{"compound": "ilmenite-type CuVO3", "space_group": "#148", "method": "r2SCAN + spin-orbit coupling", "remark": "The undoped crystal's own electrons and holes change the coefficient by 10 μV/K or more up to 10¹⁹ per cm³ at 600 K and up to 10²⁰ at 900 K, and the second set's often at heavier doping and lower temperature too. Those values, of which some even have their sign reversed, hang on the gap, and on giving electrons and holes the same relaxation time. r2SCAN usually makes a gap too narrow. HSE06 gives these bands a gap of 1.43 eV", "intrinsic a-axis thermopower at 600 K [uV/K]": -220, "intrinsic a-axis thermopower at 900 K [uV/K]": -142, "Seebeck coefficient along c at zero doping and T = 600 K [uV/K]": 64, "Seebeck coefficient along c at zero doping and T = 900 K [uV/K]": 23}
{"compound": "tetragonal Sr7In3O2", "space_group": "#139", "method": "DFT (r2SCAN)", "formation energy from the elements [eV atom⁻¹]": -1.23}
{"compound": "trigonal Y2HfN3", "space_group": "#164", "method": "DFT (r2SCAN)", "elongation of the Wulff shape": 1.01, "particle flatness (Wulff model)": 1, "percentage area of the main crystallographic form in the equilibrium habit [%]": 100, "mean specific surface energy of the Wulff polyhedron [J/m^2]": 1.31, "E_f of a 5 nm nanoparticle [eV atom⁻¹]": -1.808, "ECS sphericity": 0.81}
{"compound": "AuSb2", "space_group": "P-3m1", "method": "r2SCAN+rVV10", "formation energy from the elements [eV atom⁻¹]": -0.02, "observed": "AuSb2 (Pa-3): formation enthalpy -16.2 kJ/mol, or -0.05597 eV/atom (298 K, solution calorimetry in liquid Sb)"}
{"compound": "RbNa2CrO4", "space_group": "P21/m", "method": "r2SCAN+U, with HSE06's ε∞", "static k value": 8.2}
{"compound": "Tl2TcBr4Cl2", "space_group": "C2/m", "method": "r2SCAN+rVV10", "average Bader charge of Tl [e]": 0.76, "average Bader charge of Tc [e]": 1.52, "average Bader charge of Br [e]": -0.48, "average Bader charge of Cl [e]": -0.56}
{"compound": "SrMgPt2Zn2", "space_group": "P-3m1", "method": "DFT (r2SCAN)", "density of states at the Fermi level with spin-orbit coupling [per eV per atom]": 0.36}
{"compound": "C32H40Cl4N2Pd", "space_group": "P-1", "method": "r2SCAN+rVV10", "m*_DOS (electrons) [m₀]": 17, "conduction band effective density of states Nc at room temperature [cm^-3]": 1.7e+21, "splitting between the lowest and second-lowest conduction bands [eV]": 1.18, "density of states effective mass of holes [m₀]": 14, "valence band effective density of states Nv at room temperature [cm^-3]": 1.4e+21, "energy separation between the two highest valence bands [eV]": 0.03}
{"compound": "tetragonal beryllium monosulfide", "space_group": "#136", "system": "-0.5% uniaxial strain parallel to [001]", "method": "DFT (r2SCAN)", "strain energy Es [meV atom⁻¹]": 0.220, "uniaxial tensile stress (negative in compression) [GPa]": -0.872}
{"compound": "tetragonal Zr4CoIr", "space_group": "#97", "method": "PET-OMat-S (machine-learned potential)", "polycrystalline shear modulus in the Voigt-Reuss-Hill approximation [GPa]": 22.06, "Young's modulus (Voigt–Reuss–Hill average) [GPa]": 62.68, "elastic stiffness coefficient c11 [GPa]": 166.4, "elastic stiffness coefficient c12 [GPa]": 140.4, "elastic stiffness coefficient c13 [GPa]": 100.1, "elastic stiffness coefficient c33 [GPa]": 173.7}
{"compound": "tetragonal Hg2Cd2ZnTe5", "space_group": "#119", "method": "r2SCAN+rVV10", "remark": "without LO-TO splitting", "highest optical phonon frequency at Γ [1/cm]": 175}
{"compound": "orthorhombic Ce2Al2Sn", "space_group": "#63", "method": "DFT (r2SCAN)", "largest on-site spin moment (sphere-integrated) [μB]": 1.19}
{"compound": "chalcopyrite MgGeAs2(101) covered by monoclinic Ta2O5(110)", "method": "r2SCAN+rVV10", "work of interfacial separation [J/m^2]": 1.28, "shortest distance across the interface [Å]": 1.97, "interface dipole potential step ΔV [eV]": -0.73}
{"compound": "ZnCoFe4O8", "space_group": "F-43m", "method": "r2SCAN+U", "magnetisation μ0M [T]": 1.31, "observed": "Co0.5Zn0.5Fe2O4 (alloy, Fd-3m): saturation moment per atom 0.8286 μB (nanostructure, 4 K, VSM to 10 T)"}
{"compound": "YAgIn5", "space_group": "P4/mmm", "method": "DFT (r2SCAN)", "Vzz at the Y nucleus [×10²¹ V/m²]": -1.60, "yttrium electric field gradient (EFG) asymmetry parameter": 0.00, "Vzz at the Ag nucleus [×10²¹ V/m²]": -0.06, "silver electric field gradient (EFG) asymmetry parameter": 0.00}
{"compound": "post-perovskite magnesium metasilicate", "system": "(1 1 2) facet", "method": "DFT (r2SCAN)", "surface energy [J/m^2]": 0.80}